First-principles data

formula	symmetry	theory	remark	G_iso [GPa]	aggregate Young's modulus [GPa]	isotropic Poisson's ratio	elastic constant C11 [GPa]	elastic constant C12 [GPa]	elastic constant C13 [GPa]	experimental value
NaBrO3	P2_13	vdW-DF3-opt2	-	19.6	49.1	0.252	64.4	17.3	17.3	shear modulus 16.69 GPa (cubic, single crystal, 300 K, Hill average of single-crystal constants, adiabatic, ultrasonic pulse), Poisson's ratio 0.263 (cubic, single crystal, 300 K, Hill average of single-crystal constants, adiabatic, ultrasonic pulse), C11 55.7 GPa (single crystal, 298 K, ultrasonic), C12 19.1 GPa (cubic, single crystal, 298 K)
hexagonal close-packed Tm	-	HSE	perhaps far from converged in the k-mesh	35.7	85.3	0.193	95.7	31.9	15.2	shear modulus 30.4 GPa, Young's modulus 75.5 GPa (hcp), Poisson's ratio 0.213 (polycrystal, 295 K), C11 92.5 GPa (ultrasonic velocities at room temperature), C12 33.5 GPa (ultrasonic velocities at room temperature)
α-Gd	-	B3LYP	-	25.6	62.6	0.223	74.6	24.7	17.4	shear modulus 21.8 GPa (CRC handbook value), Young's modulus 55 GPa, Poisson's ratio 0.254 (hcp), C11 67.8 GPa (single crystal), C12 25.59 GPa (quoted from Palmer), C13 20.7 GPa (hexagonal, single crystal, 298 K)
Ni3V2O8	Cmce	optB88-vdW	-	64.3	167	0.296	216	93.2	91.7	-